DFT results

| Formula | Symmetry | System | Functional | Remark | Result | experimental value |
|---|---|---|---|---|---|---|
| SrAsF5 | Pbcm | - | r2SCAN | without LO-TO splitting | highest zone-center phonon frequency 603 cm⁻¹ | - |
| Cu₃InSe₂Sn | R3̄m | - | PBEsol | - | lowest optical phonon at the zone centre (negative if imaginary) 40.72 cm⁻¹; resistivity from phonons at 300 K (in the basal plane) 56.74 μΩ cm; resistivity from phonons at 300 K (along c) 56.42 μΩ cm; electron-phonon coupling constant λ 1.147; electrons' mean free path at 300 K 2.552 nm | - |
| zinc-blende AsGa | - | O_As–Ga_As center | HSE06 | the host may rearrange around Ga_As–O_As(-3); at or just beyond a band edge in HSE06 | transition level above valence band (-1/-3) 1.43 eV; transition level below conduction band (-1/-3) -0.08 eV | - |
| Br₆KPb₂Tl | R3 | - | r2SCAN+rVV10 | - | distance to the next valence band 0.52 eV | - |
| ILiSeSr | R3̄m | - | r2SCAN+rVV10 | - | hole mass (in the ab plane) 1.4 m_e; hole mass (along c) 1.6 m_e | - |
| Al₂AmO₈Si₂ | P3̄c1 | - | r2SCAN | - | volume 13.9 Å³ per atom | - |
| Cu₂MnO₆Pa | P1 | - | HSE06 | - | sizes of the largest moments within atomic spheres (Mn) 3.31 μB; sizes of the largest moments within atomic spheres (Cu) 0.73 μB; sizes of the largest moments within atomic spheres (O) 0.10 μB | - |
| GePt₂Pu₂ | P4/mbm | - | PBEsol+SOC | not the ground state | calculated band gap 0.00 eV | - |
| ZnZr | P3̄m1 | - | AM05 | - | volume 18.9 Å³ per atom | ZnZr (Pm-3m): volume 18.56 Å³/atom (diffraction) |
| Ca₃Ir₄Si₄ | I4̄3m | - | r2SCAN | - | mean Bader charge (Ca) 1.42 e; mean Bader charge (Ir) -2.01 e; mean Bader charge (Si) 0.94 e | - |
| Au₂BaEu | Pmn2₁ | - | r2SCAN | - | nearest neighbours (Au–Au) 3.05 Å; nearest neighbours (Eu–Au) 3.16 Å; nearest neighbours (Ba–Au) 3.35 Å | - |
| hexagonal LiO(101̄2)/cubic HfPdSn(110) | - | - | r2SCAN+rVV10 | - | work of separation 6.13 J/m²; shortest distance across 1.92 Å; interface dipole 0.153 eV | - |
| Cu₂NiO₄Sn | P2/m | 90° spiral magnetic order | PBEsol | - | mean distance to the nearest neighbour 1.881 Å | - |
| AgMnO₂ | C2/m | +1% (100) biaxial strain | optB86b-vdW+SOC | not the ground state | density of states within about 0.2 eV of the Fermi level 0.127 states/eV per atom; largest spin moment on one atom 3.611 μB; largest orbital moment on one atom, in size 0.006 μB | - |
| Pnma Fe3C(010) on Fm-3m Cu(111) | - | - | r2SCAN+rVV10 | - | work of separation 3.78 J/m²; shortest distance across 2.41 Å; contact potential -0.676 eV | - |
| InN₄Ta₃ | Pm3̄m | - | r2SCAN | - | ratio of the second-greatest to the greatest of the three principal plasma energies 1; share of sunlight that a flat surface absorbs 14 %; transmittance of daylight through a film 10 nm thick 48 %; plasmonic quality −ε1/ε2 at 633 nm 4.43; reflectance at 633 nm 91 %; contrast of the reflectance between polarisations at 633 nm 0 points | - |
| rock-salt NiO | - | - | HSEsol | of the electrons alone, at long wavelengths | refractive index 2.30; birefringence 0.000 | refractive index 2.37 (at 670.8 nm), size of the birefringence 0.003 (at 590 nm, thin layer, single antiferromagnetic domain below Néel temperature, optic axis [111], approximate) |
| Ba₂GaInO₅ | Imma | point defect Ga_In | r2SCAN with HSE06 band edges | - | transition level above valence band (+1/0) 0.28 eV; transition level below conduction band (+1/0) 2.63 eV | - |
| MgZn4Se5 | P3m1 | - | r2SCAN | - | elastic constant (C11) 97.9 GPa; elastic constant (C12) 46.4 GPa; elastic constant (C13) 36.1 GPa; elastic constant (C33) 117 GPa; elastic constant (C44) 20.8 GPa; elastic constant (C14) -0.3 GPa | - |
| Bi₂O₈Pb₃ | C2/m | - | r2SCAN | - | mean Bader charge (Pb) 1.84 e; mean Bader charge (Bi) 1.96 e; mean Bader charge (O) -1.18 e | - |
| OPb | Pmn2₁ | - | r2SCAN+rVV10 shifted to the HSE06 gap | - | onset of direct absorption at 1 per μm 2.87 eV; calculated onset above band gap 0.29 eV; onset of direct absorption at 10 per μm 3.21 eV; direct absorption at 589 nm 0.00 per μm; efficiency of an ideal solar cell 0.5 μm thick by direct absorption 5.5 % | - |
| hexagonal CoGeMn | - | +1.6% (101̄0) biaxial strain | HSE06 | - | volume 13.6 Å³ per atom | - |
| RbNdP4O12 | C2/c | at 300 K | r2SCAN | - | median free path (heat carriers) 11 nm; median speed (heat carriers) 2.2 km/s; median lifetime (heat carriers) 4.6 ps | - |
| Al₉DyNi₃ | R32 | - | r2SCAN | metallic, and in good metals electrons carry most of the heat | bulk over shear modulus 1.32; longitudinal sound speed 7.01 km/s; transverse sound speed 4.30 km/s; mean sound speed 4.75 km/s; Debye temperature 562 K; minimum lattice thermal conductivity 1.4 W/(m K) | - |
| CdInAsS | R3m | N on S's site | HSE06 | - | transition level above valence band (0/-1) 0.04 eV; transition level below conduction band (0/-1) 0.88 eV | - |
| AgBiCu | P6₃mc | in the CuInBi lattice | HSE06 | - | density of states within about 0.2 eV of the Fermi level 0.351 states/eV per atom | - |
| Na4CeHo3S8 | R-3m | - | r2SCAN | - | site moments without the 4f moments of Ho (Ce) 0.99 μB | - |
| Mg₂ScZn₉ | R3̄m | - | r2SCAN | - | nearest neighbours (Zn–Zn) 2.54 Å; nearest neighbours (Mg–Zn) 2.93 Å; nearest neighbours (Sc–Zn) 2.96 Å | - |
| HfNi₈Sc₃ | R3m | - | r2SCAN | - | plasma frequency 2.82 eV; rms Fermi velocity 2.19 ×10⁵ m/s; resistivity times mean free path 16.0 ×10⁻¹⁶ Ω m²; lowest plasma frequency 2.51 eV; highest plasma frequency 2.96 eV; resistivity times mean free path along best axis 14.9 ×10⁻¹⁶ Ω m² | - |
| IrO₆Ru₂ | P321 | 99Ru Mössbauer spectroscopy | r2SCAN | - | mean isomer shift against Ru metal -0.30 mm/s | - |
| Nb2Pt | P4/nmm | - | optPBE-vdW | - | formation energy -0.40 eV per atom | - |
| BaS₃Ti | Cc | - | r2SCAN | - | elastic constant (C46) 2.4 GPa | - |